Ruthenium
Electron affinity: 1.05 eV

Magnesium
Electron affinity: no stable anion